Al₄Mo₃B₂ [P2/c] by r²SCAN -> average volume per atom 12.8 Å^3/atom
PdYP [P6₃/mmc] by vdW-DF2 -> average volume per atom 20.5 Å^3/atom
ZnPtMo [P4mm] by GGA-PBEsol -> average volume per atom 14.5 Å^3/atom
GaRh₆V [P4/mmm] by r²SCAN -> average volume per atom 13.6 Å^3/atom
MoW₂Sc [P4/nmm] by r²SCAN -> average volume per atom 17.9 Å^3/atom
TiPtGa [P63/mmc] by r²SCAN -> average volume per atom 15.3 Å^3/atom
HfNa₂GeSe₄ [P2/m] by r²SCAN -> average volume per atom 23.4 Å^3/atom
Ni₄Co [I4/m] by GGA-PBEsol -> average volume per atom 10.4 Å^3/atom
Ag₁₆RuCo [C2/m] by GGA-PBEsol (remark: doubtful) -> average volume per atom 16.2 Å^3/atom
SnZn₂Cs₂Te₄ [C2/m] by HSE -> average volume per atom 36.6 Å^3/atom
AuAg₂MnS₄ [I4̄2m], +1% isotropic strain within the (001) plane by r²SCAN -> average volume per atom 21.6 Å^3/atom
InZn₃Au₅ [P6₃/mcm] by r²SCAN -> average volume per atom 17.0 Å^3/atom
CaAgSi2 [Cmcm] by r²SCAN -> average volume per atom 19.6 Å^3/atom
SnGa₂Te [I4̄2d] by r²SCAN -> average volume per atom 29.9 Å^3/atom
TiSc₂N₃ [P3̄m1] by r²SCAN -> average volume per atom 10.6 Å^3/atom
NpCrMn₂O₈ [Cmm2] by r2SCAN+U -> average volume per atom 11.0 Å^3/atom
Ni₅Pd₄CoFe [Cm], -1.5% isotropic strain within the (001) plane by SevenNet-0 (machine-learned potential) -> average volume per atom 12.6 Å^3/atom
C₁₃H₁₃NO₂ [Cc] by r2SCAN+rVV10 -> average volume per atom 8.3 Å^3/atom
VTaZrO₇ [P2₁/m] by r2SCAN+rVV10 -> average volume per atom 14.7 Å^3/atom
HfAg₂Ba₂Se₅ [C2/m] by r2SCAN+rVV10 -> average volume per atom 26.3 Å^3/atom
VFeNaS₃ [P2₁/m] by r²SCAN -> average volume per atom 19.6 Å^3/atom
PdAgO₂ [C2/m] by r²SCAN -> average volume per atom 13.6 Å^3/atom
YbH₄As₂ [I4₁/amd] by r²SCAN -> average volume per atom 17.4 Å^3/atom
C₂H₉AsN₄O₄S [P1̄] by r2SCAN+rVV10 -> average volume per atom 10.2 Å^3/atom; vs experimental value: volume 10.75 Å³/atom (295 K, diffraction)